DFT results

compound, symmetry, system, theory, remark, result, experiment
hexagonal calcium gold phosphide CaAuP, P6_3/mmc, -, r2SCAN+rVV10, -, surface energy for the energetically favored orientation and termination 0.93 J m-2, -
beta-zirconium nitride bromide, -, -, HSE06+D3, -, theoretical minimum vertical gap between the valence and conduction bands 3.08 eV; D_calc 5.71 g/cm3; energy relative to competing phases -180 meV atom⁻¹, -
hexagonal La-In compound LaIn2, P6_3/mmc, -, PET-MAD-S 1.6 (machine-learned potential), doubtful: it relaxed to a cell whose proportions differ from the given one's by over 8%, formation enthalpy -0.7 eV atom⁻¹, -
tetragonal lanthanum ruthenium phosphide LaRu2P2, I4/mmm, -, PBE, -, atomic volume 18 Å³ per atom, -
trigonal TiTeSe, P-3m1, -, r2SCAN, -, solar absorptivity of a planar surface 60 %; visible light transmittance of a film 200 nm thick 0.0 %, -
Cr4OS3Br4, Pmm2, -, HSE06, -, maximum spin magnetic moment on a single atom 3.126 μ_B, -
hexagonal tungsten monocarbide, P-6m2, "ε_biax = +3% in the (0001) plane, all other strains zero", PBEsol, without LO-TO splitting, highest optical phonon frequency at Γ 571 1/cm, -
monoclinic sodium lithium antimonide NaLiSb4, C2/m, -, HSE06, -, magnetic moment per atom 0.0 Bohr magnetons per atom, -
rhombohedral calcium magnesium sulfide CaMgS2, R-3m, -, evGW0, -, theoretical E_gap 4.9 eV, -
post-aragonite SrCO3, Pmmn, -, r2SCAN, without LO-TO splitting, highest optical phonon frequency at Γ 1483 1/cm, "SrCO3 (Pnma): highest zone-centre phonon 1546 cm⁻¹ (298 K, Raman spectroscopy)"
rhombohedral rubidium lithium cadmium sulfide RbLiCd3S4, R3m, -, r2SCAN, -, D_calc 4.13 g/cm3; energy relative to competing phases 21 meV atom⁻¹; energy of cohesion 2.95 eV atom⁻¹, -
Cu3Au-type TaIr3, -, -, LDA+SOC, -, theoretical E_gap 0.0 eV, -
monoclinic lead copper oxide PbCu2O2, C2/c, -, HSE06, -, theoretical E_gap 1.6 eV, "band gap 1.7 eV (powder, optical measurement)"
2H-TaS2, P63/mmc, "sheet, 1 layer", PBE+D3(BJ), -, cleavage energy 0.5 J m-2, -
cubic trilithium antimonide, Fm-3m, -, MS2, -, direction-averaged hole mass mh (harmonic mean) 0.295 m0, -
tetragonal barium copper antimonide BaCu2Sb2, I4/mmm, -, r2SCAN, -, solar absorptivity of a planar surface 51 %; quasi-static Q_LSPR (−ε1/ε2) at 555 nm 0.00; reflectance at 555 nm 50 %; visible light transmittance of a film 10 nm thick 32 %; polarization contrast in reflectance at 555 nm 20 points; middle principal plasma frequency normalised by the highest 1, -
orthorhombic magnesium monosulfide, Cmmm, -, r2SCAN+rVV10, -, theoretical E_gap 3.2 eV, -
CsCl-type potassium iodide, -, -, r2SCAN, -, D_calc 3.482 g/cm3; mean NN distance 3.719 Å; lattice parameter along the a axis 4.294 Å; average nearest-neighbor distance at the 8-coordinate K site 3.719 Å, "KI (cubic, Fm-3m): density 3.13 g/cm³ (specific gravity)"
O3-NaRhO2, -, -, GLLB-SC, doubtful, conduction-band effective mass 1.11 m0, -
Ruddlesden-Popper Sr3Cr2O7, I4/mmm, -, r2SCAN, -, maximum magnetic moment on an individual atom 1.65 μ_B; volume magnetization μ0M 0.00 T; absolute spin polarisation at the Fermi level 0.0 %; magnetic energy difference ΔE = E_other − EFM (lowest-energy other order) -25 meV per magnetic atom, -
orthorhombic indium gallium antimonide In2GaSb3, Imm2, -, PET-OMat-S (machine-learned potential), -, lowest zone-center optical phonon frequency (negative if imaginary) 35.28 1/cm, -
rhombohedral sodium zirconium bromide Na2ZrBr6, R-3, -, rev-vdW-DF2, -, formation enthalpy -1.5 eV atom⁻¹, -
PtS, P42/mmc, -1.5% biaxial strain in the (001) plane, r2SCAN, -, theoretical E_gap 0.7 eV, unstrained PtS (P42/mmc): optical gap 0.8 eV (298 K)
rhombohedral thallium(I) hexafluoroarsenate, R-3, -, r2SCAN, -, EST(h⁺) 1.27 eV; self-trapped hole level depth 3.10 eV, -
monoclinic titanium(II) oxide, C2/m, spin polarisation off, r2SCAN+U, -, rigidity modulus 120 GPa; tensile modulus 303 GPa, -
tetragonal gold thorium nitride AuThN(001) surface, P4/nmm, -, r2SCAN+rVV10, -, surface ionization energy 5.0 eV, -
trigonal scandium silver selenide ScAgSe2, P-3m1, (0001) in-plane biaxial strain of +1.5%, PBEsol, -, "lowest zone-center optical phonon frequency (negative if imaginary) 58.74 1/cm; κl,avg (300 K) 1.075 W/(m K); κL (⊥ c, 300 K) 1.209 W/(m K); c-axis phonon thermal conductivity κph at room temperature 0.805 W/(m K); orientation-averaged phonon thermal conductivity at room temperature for isotopically pure material 1.076 W/(m K)", -
cubic Er-Rh-Zn compound ErRh2Zn, Fm-3m, -, r2SCAN, -, D_calc 11.33 g/cm3; energy relative to competing phases 23 meV atom⁻¹; total DOS at the Fermi energy 0.51 per eV per atom, -
orthorhombic Zr-Fe-Co compound ZrFeCo, Imma, -, r2SCAN, -, D_calc 7.89 g/cm3; energy relative to competing phases 47 meV atom⁻¹; energy of cohesion 5.24 eV atom⁻¹; total DOS at the Fermi energy 0.73 per eV per atom, -
KBiHf2O6, Cm, -, r2SCAN, -, D_calc 8.46 g/cm3; energy of cohesion 6.16 eV atom⁻¹, -
tetragonal Ca-Hf-Pd compound CaHf3Pd2, P4/mmm, spin polarisation off, r2SCAN, -, formation enthalpy -0.5 eV atom⁻¹, -
rhombohedral magnesium titanium tin oxide Mg2TiSnO6, R3, -, PBEsol, -, "speed of sound (shear waves, polycrystal) 4.087 km s⁻¹; θD from the mean sound velocity 614.2 K", -